DFT results

With r2SCAN, we obtain for O3-lithium cobaltate (at 15 GPa) a calculated E_gap of 1.99 eV.
Calculations on EuSbS2F (space group No. 129) with r2SCAN+rVV10 yield a calculated E_gap of 0.00 eV.
Calculations on AgCuPt (space group No. 216) with revPBE (remark: doubtful) yield a mean Fermi speed of 4.405 10⁵ m/s.
In experiments on unstrained Si3N4 (P31c), the volume is 10.49 Å³/atom (diffraction). Calculations on alpha-trisilicon tetranitride (-2.25% biaxial strain in the (0001) plane) with SevenNet-0 (machine-learned potential) yield a volume of 10.4 Å³ per atom.
With r2SCAN, we obtain for TaHf2N3 (space group No. 187) an electron-phonon resistivity at 300 K of 54.9 μΩ-cm.
Experiment gives NbO (Pm-3m) at ambient pressure a volume of 12.44 Å³/atom (diffraction). Calculations on NbO (space group Pm-3m) (at 6 GPa) with PET-OMAD-S (machine-learned potential) yield a volume of 12.0 Å³ per atom.
Calculations on Y4AsSe3 (space group No. 139) with r2SCAN yield a density of 5.75 g/cm³, an energy above the lowest-energy combination of other phases of 2 meV/atom, a cohesive energy per atom of 5.37 eV atom⁻¹ and an electronic DOS g(EF) of 0.41 per eV per atom.
Calculations on K2HgBr4 (space group Pbam) with HSE06 yield a calculated minimum direct energy gap of 3.18 eV.
With optB88-vdW, we obtain for a nanosheet of GeSe2 (germanium(IV) selenide) (space group No. 164) (1 layer) a cleavage energy of 0.38 J m-2.
Calculations on AgAuF4 (silver tetrafluoroaurate) (space group No. 71) with r2SCAN yield a heat of formation of -1.22 eV atom⁻¹.
Calculations on Tl2IBr (space group No. 123) with HSE06 yield a calculated E_gap of 2.33 eV.
With PW91, we obtain for Al3PSb2 (space group No. 119) a heat of formation of -0.31 eV atom⁻¹.
With an optimally tuned hybrid (PBE-based, with a spin-orbit correction), we obtain for KNaSe2S (space group No. 4) a calculated difference between the minimum direct gap and the fundamental gap with the optimally tuned hybrid functional of 0.20 eV.
With r2SCAN+rVV10, we obtain for CsNa2As (space group No. 59) a volume of 33.1 Å³ per atom.
With constrained RPA (on PBEsol's bands without spin), we obtain for Cu(OH)F (space group Pc) a U_cRPA (frontier d bands) of 1.9 eV, a U/W (cRPA, frontier d bands) of 1.27 and a ratio of the intersite electron-transfer energy cost to the hopping-induced orbital broadening of 1.46.
With r2SCAN+U, we obtain for AgFeF5 (space group No. 15) a volume of 14.1 Å³ per atom.